Computed values

RbClF4 in #15 by DFT-r2SCAN => heat of formation -1.55 eV per atom
layered perovskite Sr2TiO4, ε_biax = +1.5% in the (110) plane by SCAN+rVV10 => calculated band gap E_g 2.43 eV; vs experimental value: unstrained Sr2TiO4 (Ruddlesden-Popper n=1 layered perovskite, tetragonal, I4/mmm): band gap = 3.33 eV (powder, UV-Vis diffuse reflectance)